compound; space group; case; functional; remark; result; lab value
TiBa2Se3S; Immm; -; r2SCAN + spin-orbit coupling; The undoped crystal's own electrons and holes change the coefficient by 10 μV/K or more up to 10²⁰ per cm³ at 300 K, up to 10²⁰ at 600 K and up to 10²¹ at 900 K, and the second set's often at heavier doping and lower temperature too. Those values, of which some even have their sign reversed, hang on the gap, and on giving electrons and holes the same relaxation time. r2SCAN usually makes a gap too narrow. HSE06 gives these bands a gap of 0.36 eV; "undoped carriers of each sign (300 K) 1.5e+19 per cm³; undoped carriers of each sign (600 K) 4.7e+19 per cm³; undoped carriers of each sign (900 K) 9.4e+19 per cm³"; -
GaOHF2; Pnma; -; DFT (r2SCAN); -; "density 4.27 g/cm³; energy above competing phases 12 meV/atom; cohesive energy 4.18 eV/atom"; -
Sn6LaSr; R-3m; -; DFT (r2SCAN); -; "electrons per atom (filled shells, Sn 5p) 2.6; band centre from the Fermi level (filled shells, Sn 5p) -2.76 eV"; -
CdTe(110) covered by Mg; -; -; DFT (r2SCAN); -; interface energy -0.459 J/m²; -
tetragonal FePt(001) on top of trigonal La2O2S(01-11); -; -; r2SCAN+rVV10; this method failed a lab check: work of separation; work of separation 1.35 J/m²; -
CoZrSc3; C2/m; -; DFT (r2SCAN); -; "mean Bader charge (Sc) 1.11 e; mean Bader charge (Zr) -1.06 e; mean Bader charge (Co) -2.27 e"; -
Pt5La; P6/mmm; -; DFT (r2SCAN); -; volume 18.7 Å³/atom; volume = 18.42 Å³/atom (diffraction)
ZrHf3Sb2As2; P3m1; neutral As-site vacancy (next to 3 Hf and 3 Zr), 32-atom cell; DFT (r2SCAN); -; "mean outward shift of the defect site's first shell of neighbours -0.102 Å; largest shift of a host atom 0.225 Å"; -
C40 CrSi2; -; -; DFT (r2SCAN); -; "largest shear thickness coupling k2 0.0 %; largest clamped film e31f 0.26 C/m²; largest harvesting figure 0.1 GPa"; -
CsRb2OsBr8; P-1; -; hybrid DFT (HSE06); -; computed band gap 0.31 eV; -
V3Cr5; Cmmm; -; DFT (r2SCAN); -; density 6.68 g/cm³; -
rhombohedral Al2O3(0001) on top of rhombohedral Sb2Te3(0001); -; -; r2SCAN+rVV10; -; "work of separation 0.370 J/m²; shortest distance across 2.95 Å; interface dipole 0.789 eV"; -
InNi2Si; P63/mmc; -; DFT (r2SCAN); -; states at the Fermi level 0.26 per eV per atom; -
RhAl3; Pm-3n; -; rVV10; -; lowest optical phonon at the zone centre (negative if imaginary) 123.8 cm⁻¹; -
Sn2ZnCdCu4S8; P-42m; -; DFT (r2SCAN); -; volume 20.5 Å³/atom; -
Li2TeF6; P-31m; -; LDA+U; -; lowest optical phonon at the zone centre (negative if imaginary) 69.39 cm⁻¹; -